First-principles data

- In0.0625Al0.125Ga0.8125As/In0.5625Al0.4375As0.1875P0.8125 interface on a (001) GaAs0.9375Sb0.0625 substrate: HSE06 + SOC electron barrier from the first layer into the second 0.311 eV, hole barrier from the first layer into the second 0.483 eV, calculated first layer's gap 1.336 eV, calculated second layer's gap 2.131 eV
- Tl3PS4(011) surface (Pnma), S-terminated, with S beneath, from the bulk band edges: r2SCAN+rVV10 surface ionization energy 5.59 eV
- GaZnZr4 (P4/mcc): r2SCAN electrons per atom (filled shells, Ga 4p) 2.5, band centre from the Fermi level (filled shells, Ga 4p) -2.19 eV
- ZnAu (P213): HSE06 calculated band gap 0.00 eV; vs expt.: ZnAu (CsCl type, Pm-3m): band gap 0 eV (a metal, no gap)
- RhLi2F6 (P42/mnm): r2SCAN formation energy -2.42 eV per atom
- HfRb4O4 (P-1): r2SCAN electron mass (at 26° from [10−1]) 0.45 m_e, electron mass (at 19° from the normal to the ac plane) 0.49 m_e, electron mass (at 9° from [101]) 0.51 m_e
- Co3PtNi2 (P3m1): LDA density of states within about 0.2 eV of the Fermi level 1.137 states/eV per atom, spin polarisation near the Fermi level -69.61 %, largest spin moment on one atom 1.760 μB
- Y2Ra3O5Cl2 (I4/mmm): HSE06 calculated least direct gap 5.25 eV, calculated band gap with spin-orbit coupling 5.19 eV, calculated least direct gap with spin-orbit coupling 5.21 eV
- AlK3P2 (P-1): r2SCAN+rVV10 shear modulus 10.9 GPa, Young's modulus 28.1 GPa, Poisson ratio 0.29, density 1.98 g/cm³, hydrostatic bulk modulus 21.9 GPa, universal anisotropy index 0.78
- In2ZnTe4 (I-4): HSE06 calculated band gap 1.73 eV; vs expt.: band gap 1.4 eV (roughly, a direct gap, at an unstated temperature, by optical absorption)
- Pu2O3 (P-3m1): HSE12s magnetic moment 2.00 μB per atom
- PbYb3O (Pm-3m): r2SCAN colour CIELAB (L*) 69, colour CIELAB (a*) 1, colour CIELAB (b*) -2, colour CIELAB (C*) 2
- V2Ru3Ga (P4/mmm): r2SCAN permittivity at 633 nm (ε1) 25, permittivity at 633 nm (ε2) 43
- zincblende CdS (F-43m), Cr at an interstitial site: r2SCAN with HSE06 band edges (remark: further charges may be stable) transition level above valence band (+3/+2) 0.25 eV, transition level below conduction band (+3/+2) 1.86 eV, transition level above valence band (+2/+1) 1.05 eV, transition level below conduction band (+2/+1) 1.06 eV
- Ga4Ir5Ru (P4/mmm): r2SCAN states at the Fermi level 0.46 per eV per atom
- TaCsS3 (P63mc): r2SCAN+rVV10 hole mass (in the ab plane) 1.2 m_e, hole mass (along c) 1.3 m_e